{"formula": "hexagonal V₃Co", "sg": "P6₃/mmc", "xc": "DFT-r2SCAN", "calculated band-gap energy [eV]": 0.00}
{"formula": "Mn2SnF6", "sg": "P-31m", "case": "(11-20) surface, 5.5 Å film", "xc": "r2SCAN+rVV10", "calculated band-gap energy [eV]": 3.18}
{"formula": "trigonal La₂MgZn₃", "sg": "P-3m1", "xc": "DFT-r2SCAN", "11 component of the elastic stiffness tensor in Voigt notation [GPa]": 89.9, "12 component of the elastic stiffness tensor in Voigt notation [GPa]": 37.5, "13 component of the elastic stiffness tensor in Voigt notation [GPa]": 31.5, "33 component of the elastic stiffness tensor in Voigt notation [GPa]": 74.7, "44 component of the elastic stiffness tensor in Voigt notation [GPa]": 22.0, "14 component of the elastic stiffness tensor in Voigt notation [GPa]": 5.0}
{"formula": "tetragonal LaNi₂P₂", "sg": "I4/mmm", "xc": "DFT-r2SCAN", "volume [Å^3/atom]": 15.5, "observed": "volume = 15.47 Å³/atom (diffraction)"}
{"formula": "ScB3N4", "sg": "P-43m", "xc": "PET-MAD-S 1.6 (machine-learned potential)", "polycrystalline longitudinal elastic wave velocity v_l [km/s]": 10.32, "transverse wave speed c_T in a polycrystalline solid [km/s]": 5.069, "Θ_D (elastic) [K]": 852.8}
{"formula": "tetragonal Pd₃AuZn₄", "sg": "P4/mmm", "xc": "PET-OMat-S (machine-learned potential)", "bulk modulus B_0 [GPa]": 129}
{"formula": "HgCr(SeO4)2", "sg": "C2/m", "xc": "DFT-r2SCAN", "energy above the convex hull [meV/atom]": 123, "cohesion energy [eV per atom]": 3.56, "crystallographic density D_x [g/cm^3]": 5.21, "SOC-corrected formation energy [eV per atom]": -0.902}
{"formula": "monoclinic SnGeS₃", "sg": "P2₁/c", "case": "point defect F(S), site 4e at 0.05 0.68 0.92, in the growth that favours it most", "xc": "r2SCAN+rVV10 with HSE06 band edges", "defect formation energy with E_F halfway between the VBM and CBM [eV]": 0.54}
{"formula": "tetragonal LaCu₂AlSn", "sg": "P4/nmm", "xc": "DFT-r2SCAN", "magnitude of e²qQ/h at the Al site [MHz]": 4.32, "frequency of the uppermost Al NQR line [MHz]": 1.30, "electric field gradient (EFG) V_zz at tin nuclei [×10²¹ V/m²]": 5.96, "electric field gradient asymmetry η at the tin nucleus": 0.00}
{"formula": "tetragonal SrTiO₃", "sg": "I4/mcm", "case": "point defect Al(Ti)", "xc": "DFT-HSE06", "remark": "By its imaginary polar vibration the perfect crystal would distort at 0 K, and these numbers are for the undistorted form", "trap level E_t − E_v (+/-) [eV]": 0.61, "trap depth E_c − E_t (+/-) [eV]": 2.78}
{"formula": "monoclinic Tl₃Ca₂NpTe₆", "sg": "C2/m", "xc": "DFT-HSE06", "calculated band-gap energy [eV]": 0.00}
{"formula": "tetragonal PtCuAuIn", "sg": "I-4m2", "xc": "DFT-r2SCAN", "per-atom electron population of the occupied In(5s) states": 1.2, "band center ε_5s − E_F of occupied In states [eV]": -6.83, "per-atom electron population of the occupied In(5p) states": 2.4, "band center ε_5p − E_F of occupied In states [eV]": -4.45}